{"formula": "orthorhombic lithium titanium oxyphosphate (LiTiO(PO4))", "xc": "DFT (r2SCAN)", "isochoric heat capacity (50 K) [J/(mol K)]": 12.0, "isochoric heat capacity (100 K) [J/(mol K)]": 46.4, "isochoric heat capacity (200 K) [J/(mol K)]": 101.6, "isochoric heat capacity (298 K) [J/(mol K)]": 132.8, "isochoric heat capacity (600 K) [J/(mol K)]": 174.4, "isochoric heat capacity (1000 K) [J/(mol K)]": 189.6}
{"formula": "YCu3Co4O12", "sg": "Im-3", "xc": "r²SCAN+U", "isochoric heat capacity (50 K) [J/(mol K)]": 22, "isochoric heat capacity (100 K) [J/(mol K)]": 106, "isochoric heat capacity (200 K) [J/(mol K)]": 258, "isochoric heat capacity (298 K) [J/(mol K)]": 350, "isochoric heat capacity (600 K) [J/(mol K)]": 452, "isochoric heat capacity (1000 K) [J/(mol K)]": 480}
{"formula": "strontianite (SrCO3)", "sg": "Pnma", "xc": "DFT (r2SCAN)", "isochoric heat capacity (50 K) [J/(mol K)]": 17.0, "isochoric heat capacity (100 K) [J/(mol K)]": 45.0, "isochoric heat capacity (200 K) [J/(mol K)]": 68.5, "isochoric heat capacity (298 K) [J/(mol K)]": 81.0, "isochoric heat capacity (600 K) [J/(mol K)]": 104.0, "isochoric heat capacity (1000 K) [J/(mol K)]": 115.5, "measured": "heat capacity = 81.4 J/(mol K) (298.15 K, evaluated compilation)"}
{"formula": "WCaBa2N4", "sg": "Fddd", "xc": "DFT (r2SCAN)", "isochoric heat capacity (50 K) [J/(mol K)]": 52.0, "isochoric heat capacity (100 K) [J/(mol K)]": 96.0, "isochoric heat capacity (200 K) [J/(mol K)]": 140.8, "isochoric heat capacity (298 K) [J/(mol K)]": 162.4, "isochoric heat capacity (600 K) [J/(mol K)]": 187.2, "isochoric heat capacity (1000 K) [J/(mol K)]": 194.4}
{"formula": "KHTeOF4", "sg": "P21", "xc": "DFT (r2SCAN)", "isochoric heat capacity (50 K) [J/(mol K)]": 50.4, "isochoric heat capacity (100 K) [J/(mol K)]": 90.4, "isochoric heat capacity (200 K) [J/(mol K)]": 134.4, "isochoric heat capacity (298 K) [J/(mol K)]": 156.0, "isochoric heat capacity (600 K) [J/(mol K)]": 179.2, "isochoric heat capacity (1000 K) [J/(mol K)]": 188.0}
{"formula": "Al2BeS4", "sg": "I-42m", "xc": "DFT (r2SCAN)", "isochoric heat capacity (50 K) [J/(mol K)]": 18.9, "isochoric heat capacity (100 K) [J/(mol K)]": 58.1, "isochoric heat capacity (200 K) [J/(mol K)]": 114.1, "isochoric heat capacity (298 K) [J/(mol K)]": 140.7, "isochoric heat capacity (600 K) [J/(mol K)]": 164.5, "isochoric heat capacity (1000 K) [J/(mol K)]": 170.8}
{"formula": "Rb2HfBrCl5", "sg": "I4mm", "xc": "r²SCAN+rVV10", "isochoric heat capacity (50 K) [J/(mol K)]": 110.7, "isochoric heat capacity (100 K) [J/(mol K)]": 166.5, "isochoric heat capacity (200 K) [J/(mol K)]": 203.4, "isochoric heat capacity (298 K) [J/(mol K)]": 214.2, "isochoric heat capacity (600 K) [J/(mol K)]": 221.4, "isochoric heat capacity (1000 K) [J/(mol K)]": 223.2}
{"formula": "FeSr2F6", "sg": "P21/c", "xc": "r²SCAN+U", "isochoric heat capacity (50 K) [J/(mol K)]": 44.1, "isochoric heat capacity (100 K) [J/(mol K)]": 109.8, "isochoric heat capacity (200 K) [J/(mol K)]": 177.3, "isochoric heat capacity (298 K) [J/(mol K)]": 199.8, "isochoric heat capacity (600 K) [J/(mol K)]": 217.8, "isochoric heat capacity (1000 K) [J/(mol K)]": 222.3}
{"formula": "CsB3H8 (cesium octahydridotriborate)", "sg": "Cmcm", "xc": "DFT (r2SCAN)", "isochoric heat capacity (50 K) [J/(mol K)]": 42, "isochoric heat capacity (100 K) [J/(mol K)]": 66, "isochoric heat capacity (200 K) [J/(mol K)]": 92, "isochoric heat capacity (298 K) [J/(mol K)]": 120, "isochoric heat capacity (600 K) [J/(mol K)]": 188, "isochoric heat capacity (1000 K) [J/(mol K)]": 236}
{"formula": "ZrLa2O5", "sg": "Pnma", "xc": "DFT (r2SCAN)", "isochoric heat capacity (50 K) [J/(mol K)]": 32.8, "isochoric heat capacity (100 K) [J/(mol K)]": 78.4, "isochoric heat capacity (200 K) [J/(mol K)]": 138.4, "isochoric heat capacity (298 K) [J/(mol K)]": 164.8, "isochoric heat capacity (600 K) [J/(mol K)]": 189.6, "isochoric heat capacity (1000 K) [J/(mol K)]": 196.0}
{"formula": "Sc7BCl12", "sg": "R3", "xc": "DFT (r2SCAN)", "isochoric heat capacity (50 K) [J/(mol K)]": 102, "isochoric heat capacity (100 K) [J/(mol K)]": 266, "isochoric heat capacity (200 K) [J/(mol K)]": 408, "isochoric heat capacity (298 K) [J/(mol K)]": 454, "isochoric heat capacity (600 K) [J/(mol K)]": 486, "isochoric heat capacity (1000 K) [J/(mol K)]": 494}
{"formula": "Pb(OH)Br (lead bromide hydroxide)", "sg": "Pnma", "xc": "DFT (r2SCAN)", "isochoric heat capacity (50 K) [J/(mol K)]": 37.2, "isochoric heat capacity (100 K) [J/(mol K)]": 53.6, "isochoric heat capacity (200 K) [J/(mol K)]": 70.4, "isochoric heat capacity (298 K) [J/(mol K)]": 78.8, "isochoric heat capacity (600 K) [J/(mol K)]": 87.6, "isochoric heat capacity (1000 K) [J/(mol K)]": 91.2}
{"formula": "YLaBa3S6", "sg": "R-3c", "xc": "r²SCAN+rVV10", "isochoric heat capacity (50 K) [J/(mol K)]": 91, "isochoric heat capacity (100 K) [J/(mol K)]": 180, "isochoric heat capacity (200 K) [J/(mol K)]": 242, "isochoric heat capacity (298 K) [J/(mol K)]": 258, "isochoric heat capacity (600 K) [J/(mol K)]": 271, "isochoric heat capacity (1000 K) [J/(mol K)]": 273}
{"formula": "AgCuPO4", "sg": "I-4", "xc": "DFT (r2SCAN)", "isochoric heat capacity (50 K) [J/(mol K)]": 33.6, "isochoric heat capacity (100 K) [J/(mol K)]": 65.1, "isochoric heat capacity (200 K) [J/(mol K)]": 102.9, "isochoric heat capacity (298 K) [J/(mol K)]": 125.3, "isochoric heat capacity (600 K) [J/(mol K)]": 156.1, "isochoric heat capacity (1000 K) [J/(mol K)]": 167.3}
{"formula": "Na2B2S5", "sg": "Pnma", "xc": "DFT (r2SCAN)", "isochoric heat capacity (50 K) [J/(mol K)]": 61.2, "isochoric heat capacity (100 K) [J/(mol K)]": 109.8, "isochoric heat capacity (200 K) [J/(mol K)]": 156.6, "isochoric heat capacity (298 K) [J/(mol K)]": 180.0, "isochoric heat capacity (600 K) [J/(mol K)]": 208.8, "isochoric heat capacity (1000 K) [J/(mol K)]": 217.8}
{"formula": "Si2Se", "sg": "Cmcm", "xc": "r²SCAN+rVV10", "isochoric heat capacity (50 K) [J/(mol K)]": 16.2, "isochoric heat capacity (100 K) [J/(mol K)]": 32.1, "isochoric heat capacity (200 K) [J/(mol K)]": 53.1, "isochoric heat capacity (298 K) [J/(mol K)]": 62.7, "isochoric heat capacity (600 K) [J/(mol K)]": 71.4, "isochoric heat capacity (1000 K) [J/(mol K)]": 73.5}
{"formula": "OsNdSi3", "sg": "I4mm", "xc": "DFT (r2SCAN)", "isochoric heat capacity (50 K) [J/(mol K)]": 29.5, "isochoric heat capacity (100 K) [J/(mol K)]": 65.5, "isochoric heat capacity (200 K) [J/(mol K)]": 99.5, "isochoric heat capacity (298 K) [J/(mol K)]": 112.0, "isochoric heat capacity (600 K) [J/(mol K)]": 121.0, "isochoric heat capacity (1000 K) [J/(mol K)]": 123.5}
{"formula": "alpha-strontium carbodiimide (SrCN2)", "xc": "DFT (r2SCAN)", "isochoric heat capacity (50 K) [J/(mol K)]": 15.6, "isochoric heat capacity (100 K) [J/(mol K)]": 38.0, "isochoric heat capacity (200 K) [J/(mol K)]": 59.6, "isochoric heat capacity (298 K) [J/(mol K)]": 69.6, "isochoric heat capacity (600 K) [J/(mol K)]": 84.0, "isochoric heat capacity (1000 K) [J/(mol K)]": 92.0}
{"formula": "BaHf4(PO4)6", "sg": "R-3", "xc": "DFT (r2SCAN)", "isochoric heat capacity (50 K) [J/(mol K)]": 112, "isochoric heat capacity (100 K) [J/(mol K)]": 259, "isochoric heat capacity (200 K) [J/(mol K)]": 455, "isochoric heat capacity (298 K) [J/(mol K)]": 574, "isochoric heat capacity (600 K) [J/(mol K)]": 752, "isochoric heat capacity (1000 K) [J/(mol K)]": 822}
{"formula": "CaCrO4 (calcium chromate(VI))", "sg": "I41/amd", "xc": "DFT (r2SCAN)", "isochoric heat capacity (50 K) [J/(mol K)]": 19.2, "isochoric heat capacity (100 K) [J/(mol K)]": 51.6, "isochoric heat capacity (200 K) [J/(mol K)]": 89.4, "isochoric heat capacity (298 K) [J/(mol K)]": 109.2, "isochoric heat capacity (600 K) [J/(mol K)]": 134.4, "isochoric heat capacity (1000 K) [J/(mol K)]": 143.4}
{"formula": "PuB6 (plutonium hexaboride)", "sg": "Pm-3m", "xc": "DFT (r2SCAN)", "isochoric heat capacity (50 K) [J/(mol K)]": 18.9, "isochoric heat capacity (100 K) [J/(mol K)]": 31.5, "isochoric heat capacity (200 K) [J/(mol K)]": 63.7, "isochoric heat capacity (298 K) [J/(mol K)]": 93.8, "isochoric heat capacity (600 K) [J/(mol K)]": 142.1, "isochoric heat capacity (1000 K) [J/(mol K)]": 161.0}
{"formula": "La2O2Te (lanthanum oxytelluride)", "sg": "P63/mmc", "xc": "DFT (r2SCAN)", "isochoric heat capacity (50 K) [J/(mol K)]": 34.5, "isochoric heat capacity (100 K) [J/(mol K)]": 70.5, "isochoric heat capacity (200 K) [J/(mol K)]": 102.0, "isochoric heat capacity (298 K) [J/(mol K)]": 113.0, "isochoric heat capacity (600 K) [J/(mol K)]": 121.5, "isochoric heat capacity (1000 K) [J/(mol K)]": 123.5}
{"formula": "AlCdAgTe3", "sg": "Cm", "xc": "r²SCAN+rVV10", "isochoric heat capacity (50 K) [J/(mol K)]": 71.4, "isochoric heat capacity (100 K) [J/(mol K)]": 111.0, "isochoric heat capacity (200 K) [J/(mol K)]": 136.2, "isochoric heat capacity (298 K) [J/(mol K)]": 142.8, "isochoric heat capacity (600 K) [J/(mol K)]": 148.2, "isochoric heat capacity (1000 K) [J/(mol K)]": 148.8}
{"formula": "MnLiCs2O4", "sg": "Cmc21", "xc": "r²SCAN+U", "isochoric heat capacity (50 K) [J/(mol K)]": 56.8, "isochoric heat capacity (100 K) [J/(mol K)]": 93.6, "isochoric heat capacity (200 K) [J/(mol K)]": 136.8, "isochoric heat capacity (298 K) [J/(mol K)]": 160.0, "isochoric heat capacity (600 K) [J/(mol K)]": 186.4, "isochoric heat capacity (1000 K) [J/(mol K)]": 194.4}